Simulation summary

Formula; Symmetry; Functional; Result; expt.
MgSnO₂F₂; Pca2₁; r²SCAN, harmonic; "vibrational contribution to the entropy at 298 K using the r²SCAN functional 110.4 J/(mol K); r2SCAN maximum zone-center phonon frequency without the nonanalytic correction 757 cm^-1; most negative vibrational frequency with the r2SCAN meta-GGA (0 if all frequencies are real) 0 cm^-1; r2SCAN-calculated lowest optical vibrational frequency at Γ (minus sign for imaginary modes) 127 cm^-1; first moment of the normalized r2SCAN phonon density of states 349 cm^-1; zero-point energy (ZPE) calculated with r2SCAN 65.0 meV per atom"; -
indium tungsten oxide (In₆WO₁₂); R3̄; r²SCAN, harmonic; "vibrational contribution to the entropy at 298 K using the r²SCAN functional 405 J/(mol K); r2SCAN maximum zone-center phonon frequency without the nonanalytic correction 819 cm^-1; most negative vibrational frequency with the r2SCAN meta-GGA (0 if all frequencies are real) 0 cm^-1; r2SCAN-calculated lowest optical vibrational frequency at Γ (minus sign for imaginary modes) 92 cm^-1; first moment of the normalized r2SCAN phonon density of states 335 cm^-1; zero-point energy (ZPE) calculated with r2SCAN 62.3 meV per atom"; -
η-carbide-type Ti₄Cu₂O; -; r²SCAN, harmonic; "vibrational contribution to the entropy at 298 K using the r²SCAN functional 171.5 J/(mol K); r2SCAN maximum zone-center phonon frequency without the nonanalytic correction 460 cm^-1; most negative vibrational frequency with the r2SCAN meta-GGA (0 if all frequencies are real) 0 cm^-1; r2SCAN-calculated lowest optical vibrational frequency at Γ (minus sign for imaginary modes) 123 cm^-1; first moment of the normalized r2SCAN phonon density of states 245 cm^-1; zero-point energy (ZPE) calculated with r2SCAN 45.6 meV per atom"; -
Mn₃O₅(OH); Cm; harmonic phonons (r²SCAN, with PBEsol+U's Born charges); "vibrational contribution to the entropy at 298 K using the r²SCAN functional 133 J/(mol K); r2SCAN harmonic phonon heat capacity at 298 K 166 J/(mol K); r2SCAN maximum zone-center phonon frequency without the nonanalytic correction 3537 cm^-1; most negative vibrational frequency with the r2SCAN meta-GGA (0 if all frequencies are real) 0 cm^-1; r2SCAN-calculated lowest optical vibrational frequency at Γ (minus sign for imaginary modes) 128 cm^-1; first moment of the normalized r2SCAN phonon density of states 543 cm^-1"; -
sodium silver fluoride (Na₄AgF₅); Immm; r²SCAN, harmonic; "vibrational contribution to the entropy at 298 K using the r²SCAN functional 284 J/(mol K); r2SCAN maximum zone-center phonon frequency without the nonanalytic correction 368 cm^-1; most negative vibrational frequency with the r2SCAN meta-GGA (0 if all frequencies are real) 0 cm^-1; r2SCAN-calculated lowest optical vibrational frequency at Γ (minus sign for imaginary modes) 66 cm^-1; first moment of the normalized r2SCAN phonon density of states 207 cm^-1; zero-point energy (ZPE) calculated with r2SCAN 38.6 meV per atom"; -
Hf3ZnO; Cmcm; r²SCAN, harmonic; "vibrational contribution to the entropy at 298 K using the r²SCAN functional 164.5 J/(mol K); r2SCAN maximum zone-center phonon frequency without the nonanalytic correction 433 cm^-1; most negative vibrational frequency with the r2SCAN meta-GGA (0 if all frequencies are real) 0 cm^-1; r2SCAN-calculated lowest optical vibrational frequency at Γ (minus sign for imaginary modes) 80 cm^-1; first moment of the normalized r2SCAN phonon density of states 186 cm^-1; zero-point energy (ZPE) calculated with r2SCAN 34.6 meV per atom"; -
ordered Hf₀.₅Ti₀.₅N; R3̄m; r²SCAN, harmonic; "vibrational contribution to the entropy at 298 K using the r²SCAN functional 38.4 J/(mol K); r2SCAN maximum zone-center phonon frequency without the nonanalytic correction 559 cm^-1; most negative vibrational frequency with the r2SCAN meta-GGA (0 if all frequencies are real) 0 cm^-1; r2SCAN-calculated lowest optical vibrational frequency at Γ (minus sign for imaginary modes) 163 cm^-1; first moment of the normalized r2SCAN phonon density of states 351 cm^-1; zero-point energy (ZPE) calculated with r2SCAN 65.2 meV per atom"; -
sodium erbium germanide (NaEr₄Ge₄); Pnma; r²SCAN, harmonic; "vibrational contribution to the entropy at 298 K using the r²SCAN functional 348.3 J/(mol K); r2SCAN maximum zone-center phonon frequency without the nonanalytic correction 266 cm^-1; most negative vibrational frequency with the r2SCAN meta-GGA (0 if all frequencies are real) 0 cm^-1; r2SCAN-calculated lowest optical vibrational frequency at Γ (minus sign for imaginary modes) 45 cm^-1; first moment of the normalized r2SCAN phonon density of states 134 cm^-1; zero-point energy (ZPE) calculated with r2SCAN 24.9 meV per atom"; -
Cu₂CdGeTeSe₃; Cm; r²SCAN, harmonic; "vibrational contribution to the entropy at 298 K using the r²SCAN functional 318.4 J/(mol K); r2SCAN maximum zone-center phonon frequency without the nonanalytic correction 254 cm^-1; most negative vibrational frequency with the r2SCAN meta-GGA (0 if all frequencies are real) 0 cm^-1; r2SCAN-calculated lowest optical vibrational frequency at Γ (minus sign for imaginary modes) 46 cm^-1; first moment of the normalized r2SCAN phonon density of states 136 cm^-1; zero-point energy (ZPE) calculated with r2SCAN 25.3 meV per atom"; -
Ag₆GeO₄(SO₄); I4₁/amd; r²SCAN, harmonic; "vibrational contribution to the entropy at 298 K using the r²SCAN functional 454 J/(mol K); r2SCAN maximum zone-center phonon frequency without the nonanalytic correction 1079 cm^-1; most negative vibrational frequency with the r2SCAN meta-GGA (0 if all frequencies are real) 0 cm^-1; r2SCAN-calculated lowest optical vibrational frequency at Γ (minus sign for imaginary modes) 44 cm^-1; first moment of the normalized r2SCAN phonon density of states 324 cm^-1; zero-point energy (ZPE) calculated with r2SCAN 60.2 meV per atom"; -
Ni₃TeO₆ (trinickel tellurate); R3; harmonic phonons (r²SCAN, with PBEsol+U's Born charges); "vibrational contribution to the entropy at 298 K using the r²SCAN functional 172 J/(mol K); r2SCAN harmonic phonon heat capacity at 298 K 189 J/(mol K); r2SCAN maximum zone-center phonon frequency without the nonanalytic correction 645 cm^-1; most negative vibrational frequency with the r2SCAN meta-GGA (0 if all frequencies are real) 0 cm^-1; r2SCAN-calculated lowest optical vibrational frequency at Γ (minus sign for imaginary modes) 174 cm^-1; first moment of the normalized r2SCAN phonon density of states 370 cm^-1"; highest zone-centre phonon = 693 cm⁻¹ (single crystal, 4 K, polarized Raman)
lithium zinc fluoride (LiZnF₃); R3c; r²SCAN, harmonic; "vibrational contribution to the entropy at 298 K using the r²SCAN functional 111.5 J/(mol K); r2SCAN maximum zone-center phonon frequency without the nonanalytic correction 493 cm^-1; most negative vibrational frequency with the r2SCAN meta-GGA (0 if all frequencies are real) 0 cm^-1; r2SCAN-calculated lowest optical vibrational frequency at Γ (minus sign for imaginary modes) 153 cm^-1; first moment of the normalized r2SCAN phonon density of states 281 cm^-1; zero-point energy (ZPE) calculated with r2SCAN 52.2 meV per atom"; -